DFT results

r2SCAN run on tetragonal HfNbCN (space group P4/mmm, no. 123) finished: cell volume per atom = 11.5 A^3/atom
PBEsol run on PbZrS3 (space group Pnma) finished: net spin moment = 0.00 μB/atom
r²SCAN+rVV10 run on monoclinic Pb2(CO3)F2 (space group C2, no. 5) finished: ΔEf = -1.89 eV/atom
rev-vdW-DF2 run on monoclinic SnGe3AsS2Cl (space group Pm, no. 6), freestanding sheet, 2-layer finished: cleavage energy = 0.44 J/m²
r2SCAN run on trigonal AuAg2In (space group P-3m1, no. 164) finished: ΔEf = 0.01 eV/atom
PBE run on orthorhombic YCrO3 (space group Pnma, no. 62) (remark: not the ground state) finished: max. atomic spin moment ms = 2.759 μ_B; vs expt.: ordered moment = 2.96 μB (for Cr, 4.2 K)
r2SCAN run on rhombohedral LiGdReH6 (space group R3m, no. 160) finished: volumetric mass density = 6.79 g/cc, energy above the lowest-energy combination of other phases = 81 meV per atom, E_coh = 3.39 eV/atom
Stillinger-Weber (force field) run on CdZn2S2Te (space group P3m1) finished: bulk elastic modulus = 83 GPa
PBEsol run on hexagonal PtRhCu6 (space group P-6m2, no. 187) finished: c33 = 317.2 GPa, c44 = 42.72 GPa, ν (Hill average) = 0.389, speed of sound (longitudinal, polycrystalline) = 4.712 km/s, aggregate shear-wave velocity VS = 2.011 km/s, Debye temperature from elastic constants = 294.3 K
r2SCAN run on tetragonal ZrGeO4 (space group I4_1/a, no. 88) finished: volumetric mass density = 6.02 g/cc, energy above the lowest-energy combination of other phases = -15 meV per atom, E_coh = 6.29 eV/atom
PBEsol run on cubic MgO (space group Fm-3m, no. 225), biaxial ε∥ = +1.2%, (001) plane finished: cell volume per atom = 9.5 A^3/atom; vs expt.: unstrained MgO (Fm-3m): volume = 9.33 Å³/atom (298 K, diffraction)
r²SCAN, of the electrons alone, at long wavelengths run on AcOI (space group P4/nmm) finished: double refraction = 0.080, RI = 2.079
GFN1-xTB (tight binding) run on monoclinic ordered GaP0.25As0.5Sb0.25 (space group Pm, no. 6), biaxial ε∥ = -1.5%, (100) plane finished: energy difference ΔE with respect to the unstrained lattice = 4.363 meV per atom, mean in-plane stress (negative in compression) = -1.931 GPa
r2SCAN run on tetragonal SrZn2Ge2 (space group I4/mmm, no. 139) finished: width of the photon-energy interval showing hyperbolic behaviour = 0.00 eV, CIELAB chroma C*ab = 6, L* = 77, a* (+ red, − green) = 4, CIELAB b* = -4, minimum ħω_p over polarizations = 2.99 eV
r2SCAN run on double perovskite Rb2AgSbCl6 finished: electron effective mass = 0.37 m0
r²SCAN+rVV10 run on TlAuI4 (space group C2/c) finished: cell volume per atom = 38.1 A^3/atom
PBE+D3 run on CdMg2N2 (space group P-3m1) (remark: doubtful: the gap is so narrow that the bands may be inverted) finished: hole eff. mass (directional harmonic avg.) = 1.032 m0
PBEsol run on Co4GeSi3 (space group R3), Zn substituting for Co (next to 6 Co, 1 Ge and 6 Si), 1 in 16 (remark: doubtful) finished: net magnetic moment of the simulation cell (spin only) = 0.375 μ_B, max. atomic spin moment ms = 0.033 μ_B
HSE06 run on tetragonal TlCdBrF2 (space group P4mm, no. 99) finished: computed band gap = 3.84 eV
HSE06 run on AsTe4I (space group P3m1) finished: computed band gap = 0.74 eV
AM05 run on tetragonal MgIn (space group P4/mmm, no. 123), biaxial ε∥ = +1%, (110) plane finished: softest optical mode frequency at q = 0 (negative if unstable) = 135.8 cm^-1
r2SCAN run on HfPdGe (space group Pnma) finished: volumetric mass density = 11.81 g/cc, energy above the lowest-energy combination of other phases = -128 meV per atom, E_coh = 5.64 eV/atom, density of states at the Fermi level = 0.05 per eV per atom
r2SCAN run on tetragonal LaMnTl (space group P4/nmm, no. 129) finished: cell volume per atom = 27.1 A^3/atom
r²SCAN+rVV10 run on trigonal Th2N3H(01-11) surface (space group P3m1, no. 156) finished: surface formation energy = 0.91 J/m²